| Compound | Symmetry | expt. | Functional | MLIP ratio of the top to the bottom of the first phonon gap (1 if gapless) | Zero-point energy from a machine-learned potential [meV/atom] | S_vib (298 K, MLIP) [J/(mol K)] |
|---|---|---|---|---|---|---|
| NaSr2GdFe4Ti8O24 | Pmm2 | - | a learned potential, harmonic, on a structure that the potential relaxed and DFT didn't | 1 | 65.1 | 764 |
| InPdF5 | C2221, orthorhombic | - | PET-OMat, harmonic, on a structure that the potential relaxed and DFT didn't | 1.03 | 42.2 | 200.2 |
| WO3 | P63/m, hexagonal | WO3 (P21/c): standard entropy = 75.92 J/(mol K) (298.15 K, evaluated compilation) | a learned potential, harmonic, on a structure that the potential relaxed and DFT didn't | 1.04 | 77.1 | 80.4 |
| SrSiO3 | Pm-3m, cubic | SrSiO3 (C2/c): standard entropy = 96.6 J/(mol K) (298 K) | a learned potential, harmonic, on a structure that the potential relaxed and DFT didn't | 1.03 | 77.7 | 72.5 |
| LaGa2P3 | Amm2 | - | PET-MAD, harmonic, on a structure that the potential relaxed and DFT didn't | 1.03 | 39.5 | 177.0 |
| Ag2MgSnS4 | P-42m | - | a learned potential, harmonic, on a structure that the potential relaxed and DFT didn't | 1.18 | 36.3 | 279.2 |
| MoPtMgO6 | I41/amd, tetragonal | - | PET-MAD, harmonic, on a structure that the potential relaxed and DFT didn't | 1.04 | 71.9 | 171.0 |
| Ti2GdLiO6 | Cmc21, orthorhombic | - | a learned potential, harmonic, on a structure that the potential relaxed and DFT didn't | 1 | 68.4 | 184 |